We ran PBEsol on Sr6CuN [C2/m] and found that its volume per atom is 37.3 Å³ per atom.
When MgIn2SiN4 [I-42m] is calculated with PBEsol, the volume per atom is 12.9 Å³ per atom.
When MoFe2B4 [Immm] is calculated with r2SCAN, the volume per atom is 8.4 Å³ per atom. Experimentally, it has a volume of 8.47 Å³/atom (diffraction).
We ran PBEsol on Pd2TeSeS2 [P21] (4 + 4 superlattice) and found that its volume per atom is 21.1 Å³ per atom.
We ran PBEsol on MnGaGe [P4/nmm] ((001) biaxial strain, ε = -1%) and found that its volume per atom is 14.3 Å³ per atom.
When Rb2AuBr [R-3m] is calculated with TPSS, the volume per atom is 45.1 Å³ per atom.
We ran PBEsol on Ag5BrI4 [I4/mmm] and found that its volume per atom is 26.1 Å³ per atom.
When AuMgCu2 [P4/mmm] is calculated with LDA, the volume per atom is 13.7 Å³ per atom.
When Ag2S3 [C2/c] is calculated with HSE06, the volume per atom is 26.9 Å³ per atom.
When TiCu [Pmma] is calculated with HSE06 (remark: doubtful), the volume per atom is 14.5 Å³ per atom. As measured, TiCu (P4/mmm) has a volume of 14.08 Å³/atom (diffraction).
When Hf3Zr3CoAlIn [P-6] is calculated with mBEEF, the volume per atom is 20.0 Å³ per atom.
We ran r2SCAN on Ca43Sc6Al17 [P1] and found that its volume per atom is 31.2 Å³ per atom.